Simulation summary

crystalline Ta3ZrC4 on amorphous ZrO2 with 7 O/nm² between them was studied in r²SCAN (remark: a learned potential made the glass; this method failed its lab check), where its gate electrode EWF equals 3.677 eV. Within r²SCAN, V5B2P (I4/mcm, tetragonal) is found to have a zz component of the B electric-field-gradient tensor in its principal axis system of 0.38 ×10²¹ V/m², a ηQ(B) of 0.31, a magnitude of the B quadrupole coupling constant of 0.377 MHz, a highest B NQR frequency of 0.192 MHz, a zz component of the P electric-field-gradient tensor in its principal axis system of 2.31 ×10²¹ V/m² and a ηQ(P) of 0.00. Ta2O5 (Pmmn, orthorhombic) was studied in HSE, where its calculated lowest direct band-gap energy E_dir equals 4.521 eV. In experiments on Ta2O5 (Amm2), the band gap is 4.0 eV (powder, diffuse reflectance). Tl4CdNb2O8 (P-1, triclinic) was studied in HSE, where its net magnetic moment μ equals 0.00 μB/atom. Within r2SCAN with HSE06 band edges, a Li dopant on a Zn site in MgZn2O3 (Imm2, orthorhombic) (remark: further charges may be stable) is found to have a number of unpaired electrons (q = 0) of 1 and a number of unpaired electrons (q = -1) of 0.00. Nb4Co5Bi5 (I-4) was studied in r²SCAN, where its frequency of the highest phonon mode equals 301 cm-1, its maximum longitudinal phonon frequency at the Gamma point equals 301 cm-1, its phonon band center equals 172 cm-1, its Debye temp. (from avg. phonon frequency) equals 331 K, its largest phonon band gap equals 19 cm-1 and its ZPVE equals 32.1 meV/atom. Within r²SCAN, a H interstitial next to a Si dopant on an As site in zinc-blende BAs is found to have a metastable (-/2-) charge transition level above the VBM of 1.38 eV. Within r²SCAN, Sr2CoB10 (Pbam, orthorhombic) is found to have a Co 3d orbital occupancy per atom of 7.6, an occupied Co 3d band centre relative to EF of -2.77 eV, a B 2p orbital occupancy per atom of 2.6 and an occupied B 2p band centre relative to EF of -4.22 eV. Within r²SCAN, Zr2TiGa2 (P4/mbm) is found to have a bulk modulus B of 119 GPa. A neutral missing Ba atom (13-fold site) in Ba5Bi2O2 (P4/mmm, tetragonal) (36 atoms per supercell) was studied in GGA-PBEsol (remark: doubtful), where its net spin magnetisation per cell equals 0.225 μB and its largest on-site spin moment equals 0.020 μB. NbNi2 (Immm, orthorhombic) was studied in PET-OMat-S (machine-learned potential), where its bulk modulus B equals 186 GPa. RuAl6 (Cmcm, orthorhombic) was studied in r²SCAN, where its interband contribution to ε2 at 0.5 eV equals 65, its interband contribution to ε2 at 0.75 eV equals 41, its interband contribution to ε2 at 1 eV equals 34, its interband contribution to ε2 at 1.25 eV equals 34, its interband contribution to ε2 at 1.5 eV equals 32 and its interband contribution to ε2 at 2 eV equals 34. Within r²SCAN, RaIn2F8 (C2/m, monoclinic) is found to have an effective mass of holes at an angle of 13° to [10−1] of 4.7 mₑ, a mh* (∥ b) of 13 mₑ and an effective mass of holes at an angle of 13° to [101] of 16 mₑ. defect chalcopyrite HgIn2Te4 (I-4, tetragonal) (temperature: 300) was studied in GGA-PBEsol, where its largest principal value of the PBEsol BTE lattice thermal conductivity tensor at 300 K equals 1.34 W m⁻¹ K⁻¹, its κl,avg (300 K, isotopically pure, BTE, PBEsol) equals 1.35 W m⁻¹ K⁻¹, its PBEsol-BTE ratio of four-phonon to total scattering for heat-transporting modes at T = 300 K equals 17.3 %, its PBEsol BTE phonon MFP at 50% thermal conductivity accumulation at 300 K equals 37.6 nm, its κ_lat (a axis, 300 K, PBEsol BTE) equals 1.34 W m⁻¹ K⁻¹ and its κL along b at 300 K (BTE, PBEsol) equals 1.34 W m⁻¹ K⁻¹. Within r²SCAN, SrScIr4 (F-43m, cubic) is found to have a λ_dip (reflectance) of 520 nm and a R at the reflectance dip of 68 %. glassy GeTeSe (atomic ratio Ge:Te:Se = 22:63:15) was studied in r2SCAN with HSE06's shift (remark: a learned potential made the glass; this method failed a lab check: Tauc gap, between like materials), where its calculated Tauc gap equals 0.763 eV.